Computed values

GdRh2Zn (Fm-3m, cubic); PBE; density: 10.40 g/cc; E_compound − E_competing phases: 44 meV/atom; atomization energy per atom: 4.64 eV/atom; D(E_F): 0.53 per eV per atom
TaOF3 (Cmcm); r²SCAN+rVV10; low-frequency dielectric constant: 21.0
indium phosphate (InPO4) (I41/amd, tetragonal); MACE-MPA-0+D3(BJ) (machine-learned potential); K_0: 160 GPa; vs lab value: InPO4 (Cmcm): bulk modulus = 97 GPa (powder, synchrotron XRD in a diamond anvil cell)
Ca3GeP (Pm-3m, cubic); PBE; V/N: 31.3 Å³ per atom
Ba4FeO5 (P1, triclinic); r²SCAN+U; formation energy from the elements: -2.52 eV/atom
K2Cu3GaTe4 (C222, orthorhombic); r2SCAN; formation energy from the elements: -0.54 eV/atom
K2MgCdF6 (P4/mmm, tetragonal); r2SCAN; density: 3.71 g/cc; E_compound − E_competing phases: 26 meV/atom; atomization energy per atom: 4.09 eV/atom
LuWO4Cl (C2/m, monoclinic); PBE; density: 6.25 g/cc; E_compound − E_competing phases: 7 meV/atom; atomization energy per atom: 6.36 eV/atom
GaAl2N3 (P3m1); HSE06; calculated electronic band gap: 4.29 eV; vs lab value: GaAl2N3 (alloy, P63mc): band gap = 4.87 eV (film, optical transmittance and reflectance)
double perovskite Ba2ZnOsO6, at a pressure of 3 GPa; PBEsol; V/N: 12.7 Å³ per atom
boron antimonide (BSb), two-dimensional crystal, bilayer, parallel stacking, Sb over B; LDA+SOC; interlayer binding energy of the bilayer: 0.469 J/m²
Ni2SiP (Pmn21, orthorhombic), wavelength: 633, thickness: 10; PBEsol, from the optical spectrum; intraband plasma energy ħω_p: 4.89 eV
BiSiTe3 (R-3); r²SCAN+D4; V/N: 34.0 Å³ per atom
PdTl2 (I4/mcm, tetragonal); r²SCAN+rVV10; V/N: 22.0 Å³ per atom; vs lab value: volume = 21.58 Å³/atom (diffraction)
CeFe2AsN (Cmcm, orthorhombic); r2SCAN; density: 7.80 g/cc; E_compound − E_competing phases: -7 meV/atom; atomization energy per atom: 5.00 eV/atom; D(E_F): 0.61 per eV per atom
(110)-oriented SrLu11Ir12 surface (Cmmm, orthorhombic); r2SCAN; electron work function: 3.00 eV